Calculated properties

| Crystal | Symmetry | Case | Functional | Remark | Result | experiment |
|---|---|---|---|---|---|---|
| BaAuIn2Si | I4mm | - | r²SCAN | - | Drude plasma energy ħΩ_p 4.24 eV; rms electron group velocity at E_F 7.52 ×10⁵ m/s; product of resistivity and mean free path 21.9 ×10⁻¹⁶ Ω m²; plasma frequency along the direction where it is lowest 2.79 eV; ω_p,max 4.80 eV; resistivity–mean free path product along the best axis 17.6 ×10⁻¹⁶ Ω m² | - |
| BaSrGeO4 | P21/m | - | r²SCAN | has imaginary modes | minimum phonon frequency (negative if imaginary) -39 cm-1; phonon cut-off frequency ν_max 785 cm-1; highest Γ-point LO phonon wavenumber 785 cm-1 | - |
| L10 NiFe | P4/mmm | under uniaxial strain of +2.25% in the [110] direction | CHGNet 0.3.0 (machine-learned potential) | - | atomic volume 11 Å³ per atom | unstrained NiFe (P4/mmm): volume = 11.49 Å³/atom (diffraction) |
| Ag2Al2Te3S | C2 | Si on Al's site | r²SCAN+rVV10 with HSE06 band edges | - | trap level E_t − E_v (+/-) 1.54 eV; trap depth E_c − E_t (+/-) 0.62 eV | - |